DFT results

| crystal | symmetry | observed | theory | result |
|---|---|---|---|---|
| 211 MAX phase Ta₂AlC | - | - | revPBE+D3 | elastic constant C33 363 GPa; elastic constant C44 174 GPa; elastic constant C66 119 GPa |
| PbBrF (lead bromide fluoride) | P4/nmm | - | r2SCAN | elastic constant C33 32.9 GPa; elastic constant C44 19.8 GPa; elastic constant C66 29.2 GPa |
| barite (barium sulphate) | - | - | HSE06 | elastic constant C33 100 GPa; elastic constant C44 3.7 GPa; elastic constant C66 19.3 GPa |
| GdB₆ (gadolinium hexaboride) | Pm-3m | C44 = 42 GPa (single crystal, 200 K, ultrasonic) | HSE06+D3 | elastic constant C33 517 GPa; elastic constant C44 57.3 GPa; elastic constant C66 57.3 GPa |
| alpha-calcium metal | - | C44 = 16 GPa | optB88-vdW | elastic constant C33 22.1 GPa; elastic constant C44 10.5 GPa; elastic constant C66 10.5 GPa |
| halite (common salt) | - | C44 = 12.8 GPa (B1 rocksalt, 300 K, earlier experiment), C66 = 12.8 GPa (single crystal) | optB88-vdW | elastic constant C33 60.2 GPa; elastic constant C44 13.0 GPa; elastic constant C66 13.0 GPa |
| HfTa₂Nb₃C₆ | P4/mmm | - | PBEsol | elastic constant C33 722.2 GPa; elastic constant C44 182.2 GPa; Poisson's ratio (Hill average) 0.219; longitudinal speed of sound in a polycrystal 7.416 km/s; transverse speed of sound in a polycrystal 4.448 km/s; elastic Debye temperature 655.5 K |
| BaBe₂N₂ | I4/mcm | - | r2SCAN | elastic constant C33 147.4 GPa; elastic constant C44 40.98 GPa; Poisson's ratio (Hill average) 0.246; longitudinal speed of sound in a polycrystal 6.499 km/s; transverse speed of sound in a polycrystal 3.772 km/s; elastic Debye temperature 524.1 K |
| TaCuAl | P4/nmm | - | PBEsol | elastic constant C33 248.8 GPa; elastic constant C44 52.03 GPa; Drude plasma energy (mean over directions) 4.589 eV; Drude plasma energy (in the basal plane) 5.163 eV; Drude plasma energy (along c) 3.138 eV; resistivity times mean free path, ρλ (mean over directions) 11.71 10⁻¹⁶ Ω m² |
| monoclinic lead(II) chromate | - | - | r2SCAN+rVV10 | elastic constant C33 87.6 GPa; elastic constant C44 28.1 GPa; elastic constant C66 18.3 GPa |
| chromite (FeCr₂O₄) | - | C44 = 117 GPa (chromite, spinel, single crystal, 298 K) | AM05 | elastic constant C33 257 GPa; elastic constant C44 66.2 GPa; elastic constant C66 66.2 GPa |
| LaRu | P6₃/mmc | - | PBEsol | elastic constant C33 230.0 GPa; elastic constant C44 17.90 GPa; Drude plasma energy (mean over directions) 5.058 eV; Drude plasma energy (in the basal plane) 3.254 eV; Drude plasma energy (along c) 7.455 eV; resistivity times mean free path, ρλ (mean over directions) 14.35 10⁻¹⁶ Ω m² |